Calculated properties

Task: estimate the r2SCAN+rVV10 result for SnSe (I4/m).
Answer: volume per atom 32.5 Å^3/atom
In the lab, SnSe (Fm-3m) shows a volume of 27.27 Å³/atom (diffraction).

Task: estimate the DFT (r2SCAN) result for Ca2Pd3CuSn4 (P-4m2).
Answer: volume per atom 22.1 Å^3/atom

Task: estimate the r2SCAN+rVV10 result for Cd3In2F8 (C2/m).
Answer: volume per atom 18.9 Å^3/atom

Q: What does OFR2 give for SrCa2S3 (P-3m1)?
A: The volume per atom is 23.8 Å^3/atom.

Task: estimate the SevenNet-0 (machine-learned potential) result for VMoRh10 (Imm2).
Answer: volume per atom 14.2 Å^3/atom

Q: What does hybrid DFT (HSE06) give for Mg2Ge2AsP3 (C2)?
A: The volume per atom is 22.7 Å^3/atom.

Task: estimate the DFT (r2SCAN) result for SmPtGe2 (Immm).
Answer: volume per atom 19.8 Å^3/atom

Task: estimate the DFT (r2SCAN) result for Ta8Nb2Pd (C2/m) (+1.6% strain applied along the [010] axis).
Answer: volume per atom 17.8 Å^3/atom

Q: What does DFT (r2SCAN) give for LaMgNiAl (Amm2)?
A: The volume per atom is 20.5 Å^3/atom.

Task: estimate the DFT (PBEsol) result for rosiaite-type NiSb2O6 (P-31m).
Answer: volume per atom 11.3 Å^3/atom

Q: What does r2SCAN+rVV10 give for Ba2Sr2P2O (I4/mmm)?
A: The volume per atom is 28.1 Å^3/atom.

Task: estimate the DFT (r2SCAN) result for AcNi2As2 (Imm2).
Answer: volume per atom 19.0 Å^3/atom

Task: estimate the DFT (r2SCAN) result for KIr3Te8 (P-1).
Answer: volume per atom 29.8 Å^3/atom

Q: What does PET-OMat-S (machine-learned potential) give for Mg3HgS4 (Pmm2)?
A: The volume per atom is 24.0 Å^3/atom.

Q: What does r2SCAN+rVV10 give for ScZn3 (P63/mmc)?
A: The volume per atom is 15.9 Å^3/atom.

Q: What does DFT (r2SCAN) give for Zr3Fe7Co2 (R-3m)?
A: The volume per atom is 14.1 Å^3/atom.